First-principles data

## SnSe [P21/m]
HSE results
calculated bandgap energy: 0.93 eV
observed: SnSe (orthorhombic (GeS-type, Pnma)): band gap = 0.99 eV (single crystal, 20 K, x-polarised optical absorption)

## K3NbS4 [Pnma]
HSE results
calculated bandgap energy: 3.31 eV

## UIr2Ge2 [P4/nmm]
r²SCAN results
calculated bandgap energy: 0.00 eV

## BiSbTe [Pnma]
HSE results
calculated bandgap energy: 0.08 eV